First-principles data

r2SCAN predicts that RbZn₄As₃ [#123] (remark: without LO-TO splitting) has a highest phonon wavenumber at q = 0 (without LO–TO splitting) of 233 cm^-1.

r2SCAN predicts that OsAl2 [I4/mmm] has a density of 9.82 g/cc, an energy above the convex hull of competing phases of -89 meV/atom and an atomisation energy per atom of 5.72 eV per atom.

r2SCAN+rVV10 predicts that SnSi₂Se₆ [#15] has a cell volume per atom of 27.1 Å³/atom.

r2SCAN gives ZrRhNiIn [#216] a lattice parameter a of 6.391 Å, a density of 9.356 g/cc and a nearest-neighbor distance averaged over all atoms of 2.767 Å.

HSE06 predicts that Li₆Sn₂O₇ [#2] has a calculated energy band gap of 4.64 eV.

r2SCAN predicts that GaZr₅S₈ [#12] has a mean net atomic charge of Ga from Bader analysis of 0.63 e, a mean net atomic charge of Zr from Bader analysis of 1.92 e and a mean net atomic charge of S from Bader analysis of -1.28 e.

r2SCAN predicts that Eu₃Pt₇B₂ [#166] has a B-site field-gradient asymmetry parameter of 0.00.

r2SCAN+U predicts that spinel MnRh₂O₄ (absolute temperature 300 K) has a lattice thermal conductivity κL of 45 W/m-K, a kL (no isotope scattering) of 45 W/m-K, a phonon thermal conductivity for a grain size of 100 nm of 19 W/m-K, a lattice contribution to the thermal diffusivity of 17 mm²/s, a ρc_v of 2.71 MJ/(m³ K) and a heat-capacity-weighted anharmonic linewidth (% of frequency) of 0.33.

r2SCAN predicts that Cs2S5O16 [P21] has an E_above_hull of 0.0 meV/atom, an atomisation energy per atom of 4.16 eV per atom and a density of 2.96 g/cc.

r2SCAN predicts that Sr₃IO₇ [#8] has an effective electron mass in the b direction of 46 mₑ.

r2SCAN predicts that Y₁₅WO₁₈(O₂)₇ [#8] has a density of 5.48 g/cc, an energy above the convex hull of competing phases of 121 meV/atom and an atomisation energy per atom of 6.48 eV per atom.

r2SCAN predicts that CsUOsO₆ [#74] has a mean atomic spin moment of osmium including its induced spin density of 2.26 Bohr magnetons.

r2SCAN with HSE06 band edges predicts that interstitial H in MgB2C2 [Cmce] (in the growth that favours it most) has an E_form (EF at midgap) of 1.38 eV.

r2SCAN+rVV10 predicts that Tl₂ZrI₄Br₂ [#12] has a Br 4p orbital occupancy per atom of 5.3 and a centre of gravity of the occupied Br 4p states with respect to the top of the valence band of -2.07 eV.

r2SCAN+rVV10 predicts that LiSrBrCl₂ [#11] has a mean net atomic charge of Li from Bader analysis of 0.91 e, a mean net atomic charge of Sr from Bader analysis of 1.62 e, a mean net atomic charge of Br from Bader analysis of -0.82 e and a mean net atomic charge of Cl from Bader analysis of -0.86 e.

r2SCAN gives Hf₃Fe₈Sn [#160] an intraband plasma frequency of 2.28 eV, a vF,rms of 2.90 ×10⁵ m/s, a ρ0λ product of 29.8 ×10⁻¹⁶ Ω m², a minimum unscreened plasma frequency of 2.27 eV, a maximum plasma energy ħω_p of 2.30 eV and a ρλ product along the best axis of 28.9 ×10⁻¹⁶ Ω m².

DD-RSH-CAM predicts that a silicon atom occupying a gallium lattice site (SiGa) in InGa₂Sb₃ [#9] (4a site at (0.0, 0.42, -0.0)) has a charge-state transition level (+/0) referenced to the VBM of 0.74 eV and a charge-state transition level (+/0) under the CBM of 0.00 eV.

Boltzmann equation in r2SCAN gives K₃Na₂AlGe₂S₈ [#2] (temperature: 300) a mean phonon Γ/ω at 300 K (r2SCAN BTE) of 8.49 %.

r2SCAN+rVV10 with HSE06 band edges gives a lithium atom occupying a zinc lattice site (LiZn) in Mg₄ZnSe₅ [#160] (remark: further charges may be stable) a no. of unpaired e⁻ (charge 0) of 1 and a no. of unpaired e⁻ (charge -1) of 0.00.

HSEsol predicts that chalcopyrite CdSnP₂ [#122] ((001)-plane biaxial strain: +3%, cell clamped out of plane) has a calculated energy band gap of 0.73 eV. When unstrained CdSnP2 (I-42d) is measured, the band gap is 1.17 eV.

r2SCAN gives Ti2Ag [I4/mmm] a magnetization M of 0.00 μB per atom.

r2SCAN predicts that Sc₂PdGa₈ [#123] has a heat of formation of -0.50 eV per atom.

r2SCAN+rVV10 gives amorphous (Ta₂O₅)₀.₄₈₁(ZrO₂)₀.₄(SiO₂)₀.₁₁₉ (remark: a learned potential made the glass) a Cahill–Pohl κ_min at 300 K of 0.83 W/m-K, a high-temperature k_min from the Cahill model of 0.90 W/m-K, a longitudinal acoustic velocity of 4.39 km s⁻¹ and a transverse sound velocity of 2.37 km s⁻¹.

r2SCAN gives Ca₅Bi₆O₈Cl₁₂ [#71] a heat of formation of -2.08 eV per atom.

r2SCAN predicts that YB12 on AlGaN2(10-10) has an energy per unit interface area of 1.98 J/m2.

r2SCAN gives a niobium atom occupying a lanthanum lattice site (NbLa) in La₂Cu₂O₅ [#55] (1 out of 8) a substitution energy E_sub of 2.44 eV.

r2SCAN predicts that NbRhPt [Cmcm] has a DOS at EF with SOC of 0.74 per eV per atom and a cohesive energy with SOC of 6.22 eV per atom.

HSE06 predicts that Cu₂CdGeTeSe₃(110) [#8] (terminated by a half-occupied layer of Cd over Te, from the bulk band edges) has a valence band maximum below the vacuum level of 5.02 eV.

HSE06 gives TlFe₂Br₈ [#12] a max. abs. magnetic moment per Fe atom (within atomic spheres) of 3.87 Bohr magnetons, a max. abs. magnetic moment per Tl atom (within atomic spheres) of 0.22 Bohr magnetons and a max. abs. magnetic moment per Br atom (within atomic spheres) of 0.16 Bohr magnetons.

HSE06 gives Rb₄Sr₃UO₈ [#166] a calculated direct gap Eg^dir of 2.71 eV, a calculated band gap in the presence of spin-orbit coupling of 2.56 eV and a calculated smallest direct gap including spin–orbit coupling (SOC) of 2.61 eV.

HSE06 gives Ag₂MgSiSe₄ [#7] a calculated energy band gap of 2.32 eV.

r2SCAN+U gives MgMo₂O₄ [#8] an elastic constant C46 of -12.3 GPa.